DFT results

RbVF$_4$·2H$_2$O in C2/c by r2SCAN+U → atomic volume 11.7 Å3/atom [measured: volume = 11.90 Å³/atom (diffraction)]
Rh$_3$AgCu$_2$Al$_2$ in Pmmm, uniaxial [010] strain of +0.8% by SevenNet-0 (machine-learned potential) → atomic volume 13.8 Å3/atom
CuSnBi$_2$ in I$\bar{4}$2d by PBEsol → atomic volume 31.9 Å3/atom
BiCuNi$_2$O$_6$ in Pnnm by r2SCAN+U+rVV10 → atomic volume 10.7 Å3/atom
Sc5AuGa2 in I4/mcm by r2SCAN → atomic volume 20.9 Å3/atom
K$_2$LiBe$_2$F$_7$ in P$\bar{4}$2$_1$m by r2SCAN → atomic volume 13.7 Å3/atom
MgBeTe$_2$ in I$\bar{4}$2d by HSE06 → atomic volume 27.5 Å3/atom
LiLa2NbO6 in P21/c, +1% biaxial strain in the (001) plane by MACE-MPA-0 (machine-learned potential) → atomic volume 13.4 Å3/atom